Computed values

With r2SCAN, we obtain for LuNiGa in Pnma a formation energy of -0.67 eV atom⁻¹.
Calculations on MnFe2Zn6 in C2/m with r2SCAN yield a net magnetic moment μ of 0.96 μB/atom.
With r²SCAN+U, we obtain for Ni3TeO8 in P2, #3 a mean Ni Bader volume of 7.5 Å³, a mean Te Bader volume of 8.5 Å³ and a mean O Bader volume of 10.9 Å³.
Calculations on Sr2FeAlO6 in P4/mmm, #123 with r²SCAN+U (remark: without LO-TO splitting) yield a maximum zone-center phonon frequency (no LO-TO splitting) of 635 1/cm.
With r2SCAN, we obtain for the ZnO(10-10)–Zr3Co interface a γ_int of -4.04 J/m².
With r2SCAN, we obtain for La2ScGa2 in C2/m (remark: metallic, and in good metals electrons carry most of the heat) a Pugh's ratio B/G of 1.95, a longitudinal acoustic velocity of 3.88 km s⁻¹, a transverse elastic wave velocity v_t of 2.14 km s⁻¹, a Debye-averaged speed of sound of 2.39 km s⁻¹, a θ_D of 236 K and a minimum lattice thermal conductivity of 0.50 W/(m·K).
Calculations on the Sn(100)/corundum-structured In2O3(11−20) interface with r²SCAN+rVV10 (remark: this method failed a lab check: a work of adhesion's change between two substrates) yield a W_sep of 0.96 J/m², a W_ad (capped at 2γ_metal) of 0.96 J/m² and a contact angle of 52 °.
Calculations on Chevrel phase HoMo6S8 with r2SCAN (remark: metallic, and in good metals electrons carry most of the heat) yield a Pugh's ratio B/G of 2.05, a longitudinal acoustic velocity of 5.13 km s⁻¹, a transverse elastic wave velocity v_t of 2.79 km s⁻¹, a Debye-averaged speed of sound of 3.11 km s⁻¹, a θ_D of 353 K and a minimum lattice thermal conductivity of 0.86 W/(m·K).
Calculations on Cu_Ge in zinc-blende GeSi in F-43m, #216 with r²SCAN with HSE06 band edges (remark: further charges may be stable) yield a ZPL for capture of a valence-band hole (initial charge state -2) of 0.83 eV, a Franck-Condon shift d_FC for capture of a hole by a center of charge -2 of 0.08 eV, a luminescence band maximum for radiative capture of a hole by the defect with charge -2 of 0.75 eV and an emission bandwidth at 300 K for hole capture by a center of charge -2 of 0.15 eV.
With r²SCAN+rVV10, we obtain for a (001) slab of V2OTe2 in I4/mmm, #139 an electron work function of 5.12 eV.
Calculations on Rb2TcI6 in Fm-3m, #225 with r²SCAN+rVV10 yield an energy separation to the next valence band of the same spin of 0.00 eV.
Calculations on a HfMn/a-HfO2 stack with r2SCAN (remark: a learned potential made the glass; this method failed a lab check: effective work function on HfO₂) yield an EWF of 3.586 eV.
Calculations on LaIr2SnP in P4/nmm, #129 with HSE06 yield a calculated E_g of 0.00 eV.
Calculations on KPr2TaO6 in C2/m, #12 with r2SCAN yield an O 2p orbital occupancy per atom of 4.9 and a band center ε_2p − E_VBM of occupied O states of -1.78 eV.
Calculations on YScS2 in R-3m with PBEsol yield a D_calc of 4.40 g/cm3, an energy relative to the most stable decomposition products of 21 meV/atom and a density of states at the Fermi energy of 0.48 per eV per atom.
Calculations on Ti3Zn2Ga in P4/mmm with PBEsol yield a mean density of states in a window of roughly ±0.2 eV centred on E_F of 0.943 states/eV per atom.
With r2SCAN, we obtain for Y8Ge5As in I-4, #82 an elastic modulus c11 of 146 GPa, an elastic modulus c12 of 39.0 GPa, an elastic modulus c13 of 34.4 GPa, an elastic modulus c33 of 145 GPa, an elastic modulus c44 of 35.4 GPa and an elastic modulus c66 of 36.9 GPa.
Calculations on a (0001) slab of BaSr2Mg2Cu2As2P2 in P-3, #147 with r2SCAN yield a surface energy per unit area of 0.71 J/m².
Calculations on Nb3Te4 in P63/m with r²SCAN+rVV10 yield a resistivity–mean free path product along the worst axis of 352 ×10⁻¹⁶ Ω m².
Calculations on Na2SiO3 in Cmc21, #36 with PBE yield a cell volume per atom of 13.3 Å3/atom. In the lab, it shows a volume of 12.58 Å³/atom (diffraction).
With HSE06, we obtain for Sr2Hf3O8 in C2/m a formation energy of -3.46 eV atom⁻¹.
With r²SCAN shifted to the HSE06 gap, we obtain for CsCuHgF6 in Imma, #74 a n_a(589 nm) of 1.85, a refractive index along the b axis at 589 nm of 1.75 and a n (E ∥ c, λ = 589 nm) of 1.75.
With r²SCAN+U and HSE06, we obtain for SrNi(SeO4)2 in R-3 a static ε_r of 10.1.
Calculations on BiMgIrO6 in P-31c, #163 (calculated at 600 K) with r2SCAN yield a frequency at which the normalised accumulated lattice thermal conductivity reaches 50% of 72 1/cm and a frequency at which the normalised accumulated lattice thermal conductivity reaches 90% of 180 1/cm.
Calculations on Bi2O2ICl in P4mm, #99 with r²SCAN+rVV10 yield a mean Bi Bader volume of 18.9 Å³, a mean O Bader volume of 12.1 Å³, a mean I Bader volume of 39.4 Å³ and a mean Cl Bader volume of 27.9 Å³.
Calculations on P_C (next to 3 Ta and 3 W) in TaWMo2C4 in P3m1, #156 (1 out of 16) with r2SCAN yield a substitution energy of 0.57 eV.
Calculations on Hf3VFe8 in R3m, #160 with r2SCAN yield a ħω_p of 3.28 eV, an RMS Fermi velocity of 2.97 ×10⁵ m/s, a ρ_0 × λ of 16.0 ×10⁻¹⁶ Ω m², a lowest Drude plasma frequency of 3.10 eV, a maximum plasma frequency of 3.36 eV and a product of resistivity and electron mean free path along the most favourable axis of 14.6 ×10⁻¹⁶ Ω m².
With r2SCAN, we obtain for Cu2MgAlSe4 in I-42m, #121 a Cu 3d orbital occupancy per atom of 9.7, a barycentre of the filled part of the Cu 3d band referenced to the Fermi energy of -1.88 eV, an Al 3p orbital occupancy per atom of 1.7, a Se 4p orbital occupancy per atom of 4.9 and a barycentre of the filled part of the Se 4p band referenced to the Fermi energy of -2.99 eV.
Calculations on K2NiF6 in Fm-3m, #225 with r²SCAN+U yield a splitting of the top two valence bands of 0.00 eV.
With r²SCAN+rVV10, we obtain for the Mössbauer signal from 119Sn nuclei in KNa2Sn2I7 in Imm2, #44 a chemical isomer shift of tin relative to SnO2 or CaSnO3 of 3.85 mm/s, a ΔE_Q(Sn) of 0.17 mm/s, a V_zz(Sn) of 1.78 ×10²¹ V/m² and a Sn-site field-gradient asymmetry parameter of 0.99.
With r2SCAN, we obtain for NaIrAs in P4/nmm a color coordinate L* of 66, a colour parameter a* of -3, a b* of -4 and a chroma (C*_ab) of 5.
With r2SCAN, we obtain for La2BiInO7 in Imma, #74 an E above hull of 0.0 meV/atom, a cohesive energy per atom of 5.45 eV atom⁻¹, a D_calc of 7.28 g/cm3 and a formation enthalpy with spin-orbit coupling of -2.460 eV atom⁻¹.